Computed values

CAM-B3LYP gives marcasite FeTe2 (on the r2SCAN structure) a calculated minimum direct band gap of 4.03 eV. HSE06 gives MgNiO12P4 (C2/c, #15) a calculated minimum direct band gap of 6.10 eV. r2SCAN gives grossite Al4CaO7 a calculated minimum direct band gap of 4.76 eV. HSE06 gives Na2CoCuH6 (sodium cobalt copper hydride) (P-3m1, #164) a calculated minimum direct band gap of 2.18 eV and a bandgap calculated with spin–orbit coupling (SOC) of 1.91 eV. r²SCAN+U predicts that MoF3 (molybdenum fluoride) (R-3c, #167) has a calculated minimum direct band gap of 4.42 eV. HSE06 predicts that BaAgCuSiS4 (I-4) has a calculated minimum direct band gap of 2.74 eV and a mass per unit volume of 4.37 g/cm^3. HSE06 gives C11H12O3 (P2_1, #4) a calculated minimum direct band gap of 5.24 eV and a bandgap calculated with spin–orbit coupling (SOC) of 5.24 eV. HSE06 predicts that SrCa(OH)2Cl2 (P3m1) has a calculated minimum direct band gap of 6.69 eV and a bandgap calculated with spin–orbit coupling (SOC) of 6.66 eV. HSE06 predicts that Ag2CdGeS4 (Pna2_1, #33) has a calculated minimum direct band gap of 2.01 eV. As measured, Ag2CdGeS4 (Pna21) has an optical gap of 2.32 eV (at an unstated temperature, by diffuse reflectance spectroscopy). r²SCANh predicts that Sr3Nb2O8 (strontium niobium oxide) (R-3m, #166) has a calculated minimum direct band gap of 5.82 eV, a mass per unit volume of 4.72 g/cm^3 and an energy relative to competing phases of 65 meV/atom. HSE06 predicts that Cu3Sc2AlO6 (copper scandium aluminum oxide) (P6_3/mcm, #193) has a calculated minimum direct band gap of 3.77 eV. HSE06 predicts that AgBiSnSe4 (silver bismuth tin selenide) (Imma, #74) has a calculated minimum direct band gap of 0.73 eV, a bandgap calculated with spin–orbit coupling (SOC) of 0.17 eV and a calculated smallest direct gap including spin–orbit coupling (SOC) of 0.72 eV. HSE06 gives ordered CuIn0.5Al0.5SeS (P1, #1) a calculated minimum direct band gap of 1.76 eV. HSE06 gives KSnH (P21/m) a calculated minimum direct band gap of 0.89 eV, a bandgap calculated with spin–orbit coupling (SOC) of 0.85 eV and a calculated smallest direct gap including spin–orbit coupling (SOC) of 0.85 eV. HSE06 gives Rb3Dy2ErO6 (rubidium dysprosium erbium oxide) (C2/m, #12) (remark: 4f levels left out) a calculated minimum direct band gap of 5.19 eV. HSE06 predicts that Ba2H2MgO2 (I4/mmm, #139) has a calculated minimum direct band gap of 4.43 eV and a mass per unit volume of 5.19 g/cm^3. r²SCAN+rVV10 gives KLiHg2Cl6 (R-3) a calculated minimum direct band gap of 3.05 eV and a bandgap calculated with spin–orbit coupling (SOC) of 2.99 eV. r²SCAN+rVV10 gives Tl2YGaBr6 (R3) a calculated minimum direct band gap of 3.10 eV and a bandgap calculated with spin–orbit coupling (SOC) of 2.91 eV. HSE06 predicts that Mo3Se2Te4 (P3m1, #156) has a calculated minimum direct band gap of 0.61 eV, a bandgap calculated with spin–orbit coupling (SOC) of 0.45 eV and a calculated smallest direct gap including spin–orbit coupling (SOC) of 0.45 eV. r²SCAN+U+rVV10 gives BaFeI4 (barium iron iodide) (I4_122, #98) a calculated minimum direct band gap of 2.70 eV and a bandgap calculated with spin–orbit coupling (SOC) of 2.57 eV. r²SCAN+rVV10 gives CsRb2Br3 (cesium rubidium bromide) (P-3m1, #164) a calculated minimum direct band gap of 4.84 eV. HSE06 predicts that Ba2GaO6Sb (Fm-3m, #225) has a calculated minimum direct band gap of 2.14 eV, a bandgap calculated with spin–orbit coupling (SOC) of 2.14 eV and a calculated smallest direct gap including spin–orbit coupling (SOC) of 2.14 eV. HSE06 gives C14H16N8O4Pt (P-1, #2) a calculated minimum direct band gap of 3.38 eV, a bandgap calculated with spin–orbit coupling (SOC) of 3.42 eV and a calculated smallest direct gap including spin–orbit coupling (SOC) of 3.42 eV. HSE06 gives CdO6Sb2 (P-31m, #162) a calculated minimum direct band gap of 3.97 eV, a bandgap calculated with spin–orbit coupling (SOC) of 3.62 eV, a mass per unit volume of 6.47 g/cm^3 and an energy relative to competing phases of -66 meV/atom. As measured, it has a band gap of 3.48 eV (powder, diffuse reflectance).